First-principles data

r²SCAN+rVV10 gives Be$_2$CuTi (#123) a cell volume per atom of 11.1 Å^3/atom. PET-OMat-S (machine-learned potential) gives MoTiN (#156) a cell volume per atom of 12.3 Å^3/atom. r²SCAN gives IrRhS$_3$ (#148) a magnetic moment per atom of 0.00 μ_B/atom. r²SCAN with independent particles and HSE06's gap gives SnNa$_2$I$_4$ (#12) (gap: HSE06, wavelength: 589, thickness: 500) a spread of the absorption onset energy E$_{onset}$ between polarisations of 1.10 eV, an optical absorption coefficient α at 589 nm of 0.00 per μm, a theoretical maximum solar cell efficiency for a film 500 nm thick of 15.3 % and an ε$_∞$ (IPA) of 4.83. r²SCAN gives TlNaO (#156) a crystallographic density D$_x$ of 7.26 g/cc, a signed distance to the hull of all other phases (positive above) of -33 meV/atom and an atomisation energy per atom of 3.08 eV/atom. r²SCAN+rVV10 gives Sn$_{17}$In$_2$ (#1) a theoretical Kane energy E$_P$ of the lowest direct interband transition of 1.41 eV. HSE06 gives CdBiO$_2$I (#63) a theoretical E$_g$ (direct) of 2.71 eV, a crystallographic density D$_x$ of 7.46 g/cc and a signed distance to the hull of all other phases (positive above) of 55 meV/atom. When CdBiO2I (alloy, I4/mmm) is measured, the band gap is 2.52 eV (nanostructure, optical absorption edge). r²SCAN+U gives V$_2$LiF$_6$ (#149) a magnetic moment per atom of 0.56 μ_B/atom. GGA-PBE predicts that alpha-Sn (#227) has a mean density of states in a window of roughly ±0.4 eV centred on E$_F$ of 0.099 states/eV per atom. r²SCAN+rVV10 gives IF5 (I4) a formation enthalpy of -1.72 eV/atom. GGA-PBEsol predicts that Ta (#229) (at 1.5 GPa) has an a of 3.274 Å, a crystallographic density D$_x$ of 17.13 g/cc, an average nearest-neighbour interatomic distance of 2.835 Å, a minimum first-shell coordination distance d$_{min}$ of Ta of 2.835 Å, a d$_{max}$ from Ta to its first coordination shell of 2.835 Å and a ΔV/V$_0$ of -0.698 %. When Ta (Im-3m) at ambient pressure is measured, the density is 16600 kg/m³, or 16.6 g/cm³ (at STP). When Ta (body-centered cubic, Im-3m) at ambient pressure is measured, a = 3.303 Å (293 K). GGA-PBEsol predicts that PbCu$_{26}$ (#225) has a bulk modulus B of 157 GPa. r²SCAN predicts that TiHfSr$_2$O$_6$ (#7) has a crystallographic density D$_x$ of 6.43 g/cc, a signed distance to the hull of all other phases (positive above) of 11 meV/atom and an atomisation energy per atom of 6.71 eV/atom. GGA-PBEsol gives Rb2NbVO6 (C2/m) a cell volume per atom of 17.0 Å^3/atom. r²SCAN gives UBe$_4$N$_4$ (#87) a formation enthalpy of -1.21 eV/atom. GGA-PBEsol gives Zn substituting for Ru in RuPdSi2 (Pmn21) (25% Zn) a theoretical energy gap between occupied and unoccupied states of 0.071 eV. r²SCAN+rVV10 gives Y(OH)F$_2$·H$_2$O (#62) a formation enthalpy of -2.54 eV/atom. WC gives rock-salt SrSe (#225) (-3% isotropic strain within the (001) plane) a cell volume per atom of 28.2 Å^3/atom. When unstrained SrSe (Fm-3m) is measured, the volume is 30.23 Å³/atom (diffraction). PET-OMAD-S (machine-learned potential) gives ScTlSe$_2$ (#140) a lowest zone-center optical phonon frequency (negative if imaginary) of 14.14 1/cm. r²SCAN+rVV10 predicts that rhombohedral I$_2$OZr (R3m, rhombohedral) has a magnetic moment per atom of 0.00 μ_B/atom. HSE06 with spin-orbit coupling gives BrF5 (Cmc21) an E$_g$^dir − E$_g$ (HSE06+SOC) of 0.13 eV and a valence-band-edge valley splitting calculated with HSE06 of 6 meV. HSE06 gives LaFrO$_2$ (#166) a cell volume per atom of 21.8 Å^3/atom. r²SCAN+rVV10 predicts that Bi2Mn3Se6 (C222) has a largest site-resolved magnetic moment of 4.13 Bohr magnetons, a saturation magnetization of 0.20 T and an energy of the lowest non-ferromagnetic order relative to the ferromagnetic state of -312 meV per magnetic atom. r²SCAN predicts that Pd$_2$CaSi$_2$ (#139) has a formation enthalpy of -0.81 eV/atom.